compound	symmetry	experiment	functional	r2SCAN gap without the coupling [eV]
C<sub>16</sub>H<sub>12</sub>F<sub>4</sub>N<sub>2</sub>	No. 14	-	r²SCAN	3.43
gamma-germanium selenide	-	GeSe (P63mc): optical gap = 0.5 eV (nanostructure, doped, 295 K, synchrotron FTIR absorbance)	r²SCAN	0.11
MgCl<sub>2</sub>·12H<sub>2</sub>O	No. 14	-	r²SCAN	5.96
LiPbPO<sub>4</sub>	No. 33	-	r²SCAN	3.98
CuScTe<sub>2</sub>	No. 156	-	r²SCAN	0.39
Ta<sub>2</sub>Co<sub>2</sub>GaSb	No. 122	-	r²SCAN	1.19
InGaSe<sub>3</sub>	No. 9	-	r²SCAN	1.31
Sr3AsN	C2/m	-	r²SCAN	0.71
NaCu<sub>2</sub>TaSe<sub>4</sub>	No. 111	-	r²SCAN	1.77
NaMgAlH6	P42nm	-	r²SCAN	3.41
C<sub>11</sub>H<sub>11</sub>N<sub>3</sub>O<sub>4</sub>	No. 2	-	r²SCAN	2.03
C<sub>15</sub>H<sub>15</sub>NO<sub>4</sub>	No. 2	-	r²SCAN	1.56